Computed values

1. monoclinic Cr2V2C3 (C2/m): r²SCAN theoretical density 5.84 g/cc, ΔE vs. competing phases 37 meV/atom, cohesive energy E_c 5.91 eV atom⁻¹, electronic density of states at the Fermi level N(E_F) 0.64 per eV per atom
2. C8H16Cl2O2Pt (C2/c): r²SCAN + spin-orbit coupling r2SCAN E_g w/ SOC 3.02 eV
3. monoclinic MoPb3O6 (C2/m), biaxial ε_∥ = -1%, (001) plane: r²SCAN CBM effective mass 0.71 m₀
4. monoclinic C7H5NO3S (P21/c): r²SCAN+rVV10 energy offset between the first and second valence bands 0.00 eV
5. Na3TlCl4 (Pmmm): r²SCAN + spin-orbit coupling SOC-induced valence-band spin splitting 0.00 meV, valence-band spin-splitting strength α_v 0.00 eV Å, conduction-electron spin splitting 0.00 meV, spin-splitting coefficient α_CB 0.00 eV Å
6. AlxGa1−xN (x = 0.875)/AlxGa1−xN (x = 0.4375), pseudomorphic on AlN(10−10): HSE06 + spin-orbit coupling (remark: this method failed a lab check: barrier for holes) valence band offset of Al0.875Ga0.125N with respect to Al0.4375Ga0.5625N -0.410 eV
7. beta-K2CO3 (C2/c), positive charge carriers (holes): HSE06 + spin-orbit coupling (remark: The holes are so heavy that they may hop rather than move in bands, which the calculation assumes) Seebeck coefficient α for a doping density of 1e+18/cm³ at 600 K 819 μV/K, Seebeck coefficient α for a doping density of 1e+19/cm³ at 600 K 621 μV/K, Seebeck coefficient α for a doping density of 1e+20/cm³ at 600 K 422 μV/K, Seebeck coefficient α for a doping density of 1e+21/cm³ at 600 K 222 μV/K
8. Ta (110) on a C (111) (diamond structure) substrate: r²SCAN+rVV10 (remark: this method failed its lab check) separation work 3.02 J m-2, work of adhesion (limited to the metal's work of cohesion) 3.02 J m-2, wetting angle 87 °
9. delafossite CuRhO2 (R-3m), N on O's site: HSE06 (0/−) thermodynamic transition level above the valence band edge 0.68 eV, (0/−) thermodynamic transition level below the conduction band edge 1.57 eV
10. orthorhombic AlBr (Cmcm): DD-RSH-CAM with spin-orbit coupling calculated band-gap energy 1.79 eV
11. trigonal Ba2OBrF (P3m1): r²SCAN+rVV10 n-type DOS effective mass 0.45 m₀, CB effective density of states at 300 K 7.6e+18 cm^-3, energy separation to the next conduction band 1.06 eV, hole mass 7.0 m₀, m*_DOS,h 17 m₀, valence band effective density of states N_v at 300 K 1.7e+21 cm^-3
12. Sr2MnMoO6 (P21/c): r²SCAN+U cell volume per atom 12.8 Å³ per atom [measured: volume = 12.81 Å³/atom (diffraction)]
13. monoclinic NbBr4 (C2/m), positive charge carriers (holes): r²SCAN + spin-orbit coupling (remark: The undoped crystal's own electrons and holes change the coefficient by 10 μV/K or more up to 10¹⁸ per cm³ at 600 K and up to 10¹⁹ at 900 K, and the second set's often at heavier doping and lower temperature too. Those values, of which some even have their sign reversed, hang on the gap, and on giving electrons and holes the same relaxation time. r2SCAN usually makes a gap too narrow. HSE06 gives these bands a gap of 1.75 eV; The holes are so heavy that they may hop rather than move in bands, which the calculation assumes) Seebeck coefficient α for a doping density of 1e+18/cm³ at 600 K 738 μV/K, Seebeck coefficient α for a doping density of 1e+19/cm³ at 600 K 573 μV/K, Seebeck coefficient α for a doping density of 1e+20/cm³ at 600 K 374 μV/K, Seebeck coefficient α for a doping density of 1e+21/cm³ at 600 K 166 μV/K
14. Zr2Rh3Ir3 (Pmmm): r²SCAN main component V_zz of the EFG tensor at Zr -1.27 ×10²¹ V/m², EFG asymmetry parameter η at the Zr site 0.95, absolute value of eQV_zz/h at the zirconium nucleus 5.39 MHz, highest Zr NQR frequency 1.44 MHz
15. RbMn5S8 (P1): r²SCAN shifted to the HSE06 gap calculated absorption onset energy minus bandgap 0.18 eV, direct optical absorption onset E_onset at 10 μm⁻¹ 1.47 eV, α_direct at λ = 589 nm 26 per μm, limiting efficiency of a 0.5-micrometre-thick solar cell based on the direct absorption spectrum 27.2 %
16. monoclinic Au2Cu8Ni (C2/m): r²SCAN bulk modulus 164 GPa